{"formula": "CsFeMo2O8", "sg": "P-3, No. 147", "xc": "r2SCAN+U", "Vzz at the Cs nucleus [×10²¹ V/m²]": 0.126, "EFG asymmetry (Cs)": 0.01, "magnitude of e²qQ/h at the Cs site [MHz]": 0.010, "highest Cs NQR frequency [MHz]": 0.002, "Vzz at the Fe nucleus [×10²¹ V/m²]": -0.32, "EFG asymmetry (Fe)": 0.02}
{"formula": "double perovskite Sr2DySbO6", "xc": "DFT (r2SCAN)", "modulus of rigidity (G) [GPa]": 79.0, "Young's modulus (Y) [GPa]": 201, "Poisson's ratio": 0.27, "volumetric mass density [g cm⁻³]": 6.56, "K [GPa]": 147, "universal elastic anisotropy index": 0.14, "experiment": "Sr2DySbO6 (tetragonal): density = 6.64 g/cm³"}
{"formula": "KNaPb2Br6", "sg": "R3, No. 146", "xc": "r2SCAN shifted to the HSE06 gap with spin–orbit coupling", "index of refraction at 589 nm for light polarized perpendicular to the c-axis": 2.22, "real part of the refractive index for E ∥ c at 589 nm": 2.20}
{"formula": "dhcp samarium", "xc": "DFT (r2SCAN)", "remark": "metallic, and in good metals electrons carry most of the heat", "bulk-to-shear modulus ratio": 1.77, "speed of sound (longitudinal) [km s⁻¹]": 2.93, "sound velocity vT (shear mode) [km s⁻¹]": 1.66, "average acoustic velocity [km s⁻¹]": 1.85, "T_Debye [K]": 170, "minimum lattice thermal conductivity κ_min [W/mK]": 0.33, "experiment": "Sm (R-3m): longitudinal speed of sound = 2.89 km/s, transverse speed of sound = 1.64 km/s, Debye temperature = 169.5 K (limiting value at 0 K; ultrasonic or calorimetric, not stated which)"}